DFT results

Calculations on Na8TiAs4 (Fd-3m) with r2SCAN meta-GGA yield a Pugh ratio (K/G) of 1.77, a longitudinal wave velocity of 4.19 km s⁻¹, a sound velocity vT (shear mode) of 2.38 km s⁻¹, an average acoustic velocity of 2.65 km s⁻¹, a characteristic Debye temperature Θ of 270 K and a minimum lattice thermal conductivity of 0.59 W/mK.

With r2SCAN meta-GGA, we obtain for K2Ru(NO)(NO2)2Cl3 (P21/m) a bulk modulus of 16 GPa.

With r2SCAN meta-GGA, we obtain for AgAs3O8 (C2/m) an EFG tensor eigenvalue Vzz for Ag of -12.0 ×10²¹ V/m² and an Ag-site field-gradient asymmetry parameter of 0.30.

Calculations on LiSeBr4 (P-1) with r2SCAN+rVV10 yield a dNN(Se–Br) of 2.52 Å and a dNN(Li–Br) of 2.65 Å.

Calculations on C24H24MnN6O4 (P-1) with r2SCAN+rVV10 yield a shear modulus of elasticity of 7.6 GPa, an elastic modulus (E) of 20.2 GPa, a Poisson's ratio (μ) of 0.33, a density ρ of 1.64 g/cc, a bulk modulus B of 15.0 GPa and a universal anisotropy factor AU of 5.5.

Calculations on HgGeBr2 (R3m) with r2SCAN+rVV10 yield an average electron effective mass of 0.35 mₑ.

Calculations on P-3m1 TiSe2(0001) on I-42m Ag2ZnSnS4(110) with r2SCAN+rVV10 (remark: this method failed a lab check: work of separation) yield an interface separation energy of 0.236 J/m^2.

Calculations on Mg7FeSi4O16 (P-1) (temp. 300 K) with r2SCAN+U yield a cubic force at classical thermal amplitudes (% of harmonic) of 14, a % of heat-carrying phonon scattering from 4ph processes of 4 and a percentage of κ_lat carried by phonon coherences of 7.

Calculations on calcium oxide (P63mc) with r2SCAN+rVV10+SOC yield a mean atomic volume of 16.1 A^3/atom. Experimentally, CaO (Fm-3m) has a volume of 13.92 Å³/atom (300 K, diffraction).

Calculations on CsLiSnBr4Cl2 (C2) with r2SCAN meta-GGA yield a mean atomic volume of 36.0 A^3/atom.

With r2SCAN+U, we obtain for ZnCoO3 (C2/c) (temp. 600 K) a κL of 5.0 W/mK, an isotopically pure lattice thermal conductivity of 5.0 W/mK, a κ_lat (grain size 100 nm) of 3.4 W/mK, a lattice thermal diffusivity of 1.3 mm²/s, an isochoric heat capacity per unit volume of 3.79 MJ/(m³ K) and a heat-capacity-weighted anharmonic phonon linewidth as a percentage of frequency of 2.9.

Calculations on the (100) surface of Rb3Ag (P21/m) with r2SCAN meta-GGA yield a surface energy γ of 0.08 J/m^2.

With r2SCAN+rVV10 shifted to the HSE06 gap, we obtain for K3Sm2AcSe6 (C2/m) a refractive index extrapolated to infinite wavelength of 2.25, a clamped-ion dielectric permittivity ε(∞) of 5.06, a real part of the complex refractive index at 589 nm of 2.39, a Δn (long-wavelength limit) of 0.121, a birefringence at 589 nm of 0.162 and an Abbe no. of 11.

Calculations on holes in the valence band of Ag6GeO4(SO4) (I41/amd) with r2SCAN with spin–orbit coupling (remark: The undoped crystal's own electrons and holes change the coefficient by 10 μV/K or more up to 10²⁰ per cm³ at 300 K, up to 10²⁰ at 600 K and up to 10²¹ at 900 K, and the second set's often at heavier doping and lower temperature too. Those values, of which some even have their sign reversed, hang on the gap, and on giving electrons and holes the same relaxation time. r2SCAN can close a real gap. HSE06 gives these bands a gap of 0.78 eV) yield a thermopower S with 1e+18 carriers/cm³ at 600 K of -56 μV K⁻¹, a thermopower S with 1e+19 carriers/cm³ at 600 K of -47 μV K⁻¹, a thermopower S with 1e+20 carriers/cm³ at 600 K of 46 μV K⁻¹ and a thermopower S with 1e+21 carriers/cm³ at 600 K of 62 μV K⁻¹.

Calculations on YGaIrO6 (P-31c) with r2SCAN and HSE06 yield a maximum polar-mode LO frequency ωLO of 734 cm^-1.

Calculations on silica (C222) with r2SCAN meta-GGA yield a shear modulus of elasticity of 23.8 GPa, an elastic modulus (E) of 51.5 GPa, a Poisson's ratio (μ) of 0.08, a density ρ of 1.91 g/cc, a bulk modulus B of 18.6 GPa and a universal anisotropy factor AU of 2.3. When SiO2 (amorphous) is measured, the Poisson's ratio is 0.17 (glass). When SiO2 (amorphous, fused quartz) is measured, the shear modulus is 31.2 GPa (298 K). When SiO2 (amorphous, fused silica) is measured, the Young's modulus is 76 GPa (298 K) and the bulk modulus is 38 GPa. When SiO2 (hexagonal quartz-like) is measured, the density is 2.65 g/cm³.

With r2SCAN+rVV10, we obtain for K3Ca2USe6 (C2/m) an EFG tensor eigenvalue Vzz for Ca of 0.67 ×10²¹ V/m², a Ca-site field-gradient asymmetry parameter of 0.11, an absolute value of the nuclear quadrupole coupling constant of calcium of 0.659 MHz and a highest Ca NQR frequency of 0.141 MHz.

Calculations on Fe on Si's site in amorphous Si2N2O (mean over sites) with HSE06 hybrid DFT (remark: this method missed its lab check in oxides; a learned potential made the glass) yield an Et − EV, vertical transition 0 → -1 of 1.94 eV, a vertical transition level (0 → -1), depth below the conduction band minimum of 2.84 eV, an Et − EV, vertical transition -1 → -2 of 4.18 eV, a vertical transition level (-1 → -2), depth below the conduction band minimum of 0.50 eV, an Et − EV, vertical transition -2 → -1 of 2.18 eV and a vertical transition level (-2 → -1), depth below the conduction band minimum of 2.50 eV.

With HSE06 hybrid DFT, we obtain for tungsten dioxide (Pbcn) a theoretical band gap Eg of 0.00 eV.

Calculations on ZrCoAl3 (Pnma) with r2SCAN meta-GGA yield a mean Zr Bader volume of 16.9 Å³, a mean Co Bader volume of 28.9 Å³ and a mean Al Bader volume of 11.1 Å³.

Calculations on the (110) surface of Rh2AgZn3 (P4/mmm) (thickness t = 8.6 Å) with r2SCAN meta-GGA yield a mean NN distance of 2.564 Å, a slab thickness d between the centres of the outermost atoms of 6.723 Å and a smallest interatomic separation of 2.493 Å.

Calculations on NiPd6Al (Cmmm) with r2SCAN meta-GGA yield a product of resistivity and electron mean free path along the least favourable axis of 24.3 ×10⁻¹⁶ Ω m².

With r2SCAN meta-GGA, we obtain for La2ZnTi3O10 (I-4m2) an average energy of the polar longitudinal-optic modes of 71 meV.

Calculations on Ti5Mn4Ag (P4/mmm) with r2SCAN meta-GGA yield a σ_abs/V for a small spherical nanoparticle in water at λ = 400–700 nm of 11 μm²/μm³ and a σ_abs/V for a small spherical nanoparticle in water at λ = 700–1350 nm of 5.2 μm²/μm³.

With r2SCAN meta-GGA, we obtain for ZnScGaO4 (R3m) (temp. 600 K) a cubic force at classical thermal amplitudes (% of harmonic) of 23, a % of heat-carrying phonon scattering from 4ph processes of 14 and a percentage of κ_lat carried by phonon coherences of 8.

With r2SCAN meta-GGA, we obtain for Na3PmEr2S6 (C2/m) an energy separation between the two highest valence bands of 0.00 eV.

With r2SCAN+rVV10, we obtain for SiSO4 (P1) a mean atomic volume of 12.5 A^3/atom.

Calculations on a complex of a substitutional C impurity at the Al site and a substitutional C impurity at the Al site in α-alumina with r2SCAN meta-GGA yield a metastable (2+/+) level relative to the valence band maximum of 3.49 eV, a metastable (-/2-) level relative to the valence band maximum of 4.32 eV and a metastable (2-/3-) level relative to the valence band maximum of 5.20 eV.

With r2SCAN meta-GGA, we obtain for V12PtSi3 (Pmmm) a theoretical Eg^SOC of 0.00 eV.

Calculations on TiMnB3 (Cmcm) with r2SCAN meta-GGA yield a B–B nearest-neighbor distance of 1.74 Å, a dNN(Mn–B) of 2.18 Å and a dNN(Ti–B) of 2.34 Å.

Calculations on SrPtAl3 (Pnma) with r2SCAN meta-GGA yield a real part of the dielectric constant at a wavelength of 633 nm of -1.3 and an imaginary part of the dielectric function at 633 nm of 17.

With r2SCAN meta-GGA, we obtain for IrPt4Ni3Si4 (Pm) a formation energy of -0.61 eV/atom.